Laboratory data

compound & method & unit-cell volume \\
\hline
MgSiO3 (R-3, hexagonal axes, Z = 6, diffraction) & experiment & 262.6 Å³, or 8.75 Å³ per atom \\
CsAu3Se2 (P-3m1, Z = 1, diffraction) & experiment & 177.8 Å³, or 29.64 Å³ per atom \\
ErCo4B (P6/mmm, Z = 2) & experiment & 147.5 Å³, or 12.29 Å³ per atom \\
Li2NiO2 (P-3m1, Z = 1, powder neutron diffraction) & experiment & 42.07 Å³, or 8.41 Å³ per atom \\
Y2Fe14B (P42/mnm, 68 atoms per cell, 300 K) & experiment & 923.5 Å³, or 13.58 Å³ per atom \\
Rb2Mo2O7 (Ama2, 88 atoms per cell, 293 K, diffraction) & experiment & 1563 Å³, or 17.76 Å³ per atom \\
CeMo16O44 (R-3, hexagonal axes, Z = 3, 293 K, diffraction) & experiment & 2776 Å³, or 15.17 Å³ per atom \\
SrHCl (PbFCl type, P4/nmm, Z = 2) & experiment & 117 Å³, or 19.50 Å³ per atom \\
Bi2Se3 (rhombohedral alpha, R-3m, hexagonal axes, Z = 3, hexagonal setting) & experiment & 425.7 Å³, or 28.38 Å³ per atom \\
Rb2SnCl6 (K2PtCl6 type, Fm-3m, 36 atoms per cell) & experiment & 1029 Å³, or 28.59 Å³ per atom \\
Pr2Te4MoO14 (P-1, 42 atoms per cell, 293 K, diffraction) & experiment & 673.1 Å³, or 16.03 Å³ per atom \\
Ta3N5 (Cmcm, 32 atoms per cell, diffraction) & experiment & 407.3 Å³, or 12.73 Å³ per atom \\